DFT results

Compound & Symmetry & Case & Functional & Remark & Result & observed \\
\hline
rock salt calcia & Fm$\bar{3}$m, No. 225 & - & r2SCAN & - & mass density 3.379 g/cc; mean NN distance 2.397 Å; unit cell dimension a 4.795 Å; mean bond length at the Ca site for 6-fold coordination 2.397 Å & density 3.32 g/cm³ (lime, cubic), a = 4.81 Å (cubic, powder, 298 K, X-ray diffraction) \\
CdMn(CO3)2 & R-3 & - & r2SCAN+U & - & VB1–VB2 splitting in the spin channel of the VBM 0.02 eV & - \\
Mn$_2$FeCoC$_4$ & C2, No. 5 & - & PBEsol+DMFT & - & largest persistent d-electron local moment in the paramagnet 0.648 μB; largest equal-time local magnetic moment of any d shell 1.945 μB; quasi-particle mass in units of the bare band mass 1.821 & - \\
Sc$_2$Mg$_3$In & Fmmm, No. 69 & - & r2SCAN & - & 3d orbital population per Sc atom (occupied states) 2.0; E$_F$-referenced center of mass of the occupied Sc 3d partial DOS -1.05 eV; 5s orbital population per In atom (occupied states) 1.5; E$_F$-referenced center of mass of the occupied In 5s partial DOS -5.79 eV; 5p orbital population per In atom (occupied states) 3.4; E$_F$-referenced center of mass of the occupied In 5p partial DOS -2.15 eV & - \\
CdIn$_4$Sb$_4$Se & R3m, No. 160 & - & r2SCAN+rVV10 & - & formation enthalpy -0.29 eV atom⁻¹ & - \\
CrSbO4 & I-4m2 & - & r2SCAN+U & - & single-crystal elastic constant C11 420 GPa; single-crystal elastic constant C12 52.1 GPa; single-crystal elastic constant C13 87.1 GPa; single-crystal elastic constant C33 237 GPa; single-crystal elastic constant C44 54.2 GPa; single-crystal elastic constant C66 53.9 GPa & - \\
SrIrIn$_3$ & P2$_1$/m, No. 11 & - & r2SCAN & - & ε′(633 nm) -4.1; Im(ε) at 633 nm 14 & - \\
Ba$_2$LuFeO$_6$ & Fm$\bar{3}$m, No. 225 & - & r2SCAN+U & - & centroid of the Ba-projected phonon DOS 114 cm⁻¹; centroid of the Lu-projected phonon DOS 139 cm⁻¹; centroid of the Fe-projected phonon DOS 328 cm⁻¹; centroid of the O-projected phonon DOS 372 cm⁻¹ & - \\
monoclinic triiron tetraselenide & - & - & r2SCAN+rVV10 & - & mean atomic volume 18.9 A^3/atom & volume 17.70 Å³/atom (diffraction) \\
Ca$_4$IrO$_6$ & R$\bar{3}$c, No. 167 & Sb$_{\mathrm{Ca}}$ (8-fold site), 1 in 16 & r2SCAN & - & total spin magnetic moment of the cell 3 μB; largest on-site spin moment 0.462 μB & - \\
La3CoSn & P-1 & - & r2SCAN & - & 5s orbital population per Sn atom (occupied states) 1.4; E$_F$-referenced center of mass of the occupied Sn 5s partial DOS -7.23 eV; 5p orbital population per Sn atom (occupied states) 2.9; E$_F$-referenced center of mass of the occupied Sn 5p partial DOS -1.87 eV & - \\
amorphous Sn71In29 oxide & - & - & r2SCAN+rVV10 & a learned potential made the glass & Cahill–Pohl κ$_{min}$ at 300 K 0.96 W m-1 K-1; Cahill-Pohl lower limit to the thermal conductivity at high T 1.1 W m-1 K-1; longitudinal sound velocity 5.18 km/s; shear-wave velocity V$_S$ 2.67 km/s & - \\